Simulation summary

Experimentally, Fe2V4O13 (P21/c) has a volume of 14.66 Å³/atom (diffraction). Within r2SCAN+U, Fe2V4O13 (space group C2) is found to have an atomic volume of 22.9 Å³ per atom.
Within LDA, Ti4C3N (space group Pm-3m) is found to have a density ρ of 5.27 g/cm³ and a DOS at EF of 0.24 per eV per atom.
SnWO5 (space group Cc) was studied in PBEsol (remark: doubtful), where its hole effective mass mh* harmonically averaged over directions equals 6.081 m_e.
Within rev-vdW-DF2, NaNbO2 (space group P6_3/mmc) is found to have a density ρ of 5.60 g/cm³ and an energy relative to competing phases of -84 meV/atom.
Within PBEsol, Zr3CN2 (space group I4/mmm) is found to have a single-crystal elastic constant C33 of 539.0 GPa, a single-crystal elastic constant C44 of 151.0 GPa, a direction-averaged Drude plasma frequency of 6.514 eV, an unscreened plasma energy in the basal plane of 7.060 eV, an unscreened plasma frequency along c of 5.256 eV and a ρ × λ (directional average) of 10.19 10⁻¹⁶ Ω m².
Within r2SCAN+rVV10, KCu2NbS4 (space group P2) is found to have a static k value of 6.5.
YZnSi (space group P6_3/mmc) was studied in r2SCAN+rVV10, where its formation energy equals -0.73 eV atom⁻¹.
Within r2SCAN+rVV10, Y3SnBr5 (space group C2/m) (remark: the crystal is unstable) is found to have an energy required to release solid Br of 1.60 eV atom⁻¹.
AgCdAl8 (space group R3m) was studied in r2SCAN, where its magnetization M equals 0.00 μB/atom.
a NiPtSi(11-21) slab (space group P-62m) was studied in BEEF-vdW, on RPBE's structures, where its E_ads(C) from BEEF-vdW equals 2.53 eV.
Within HSE06, ordered Cd0.25Hg0.75S (space group P-43m) (remark: doubtful: it includes the strain energy of another functional's geometry) is found to have an energy of mixing ΔE_mix (reference states: HgS and CdS, both in space group F-43m) of 0.268 meV/atom.
KFeSe2 (space group P2_1/c) was studied in r2SCAN, where its magnetization M equals 0.00 μB/atom.
In experiments on Pt2Si (I4/mmm), the resistivity is 35.2 μΩ cm (film, 295 K, four-point probe). tetragonal Pt2Si (1.5 GPa) was studied in r2SCAN, where its softest optical mode frequency at q = 0 (negative if unstable) equals 138.9 cm^-1, its basal-plane resistivity due to electron-phonon scattering at room temperature equals 4.564 μΩ cm, its c-axis resistivity due to electron-phonon scattering at room temperature equals 3.475 μΩ cm, its electron-phonon coupling strength λ equals 0.265 and its electronic mean free path at room temperature equals 36.59 nm.
1T-GeI2 was studied in r2SCAN+D4, where its density ρ equals 4.99 g/cm³ and its energy relative to competing phases equals -27 meV/atom.
NiNb2N2 (space group I4/mmm) was studied in r2SCAN, where its magnetization M equals 0.00 μB/atom.
Within RPBE+SOC, θ-TaN (space group P-6m2) is found to have a DOS within ~0.2 eV of EF of 0.024 states/eV per atom.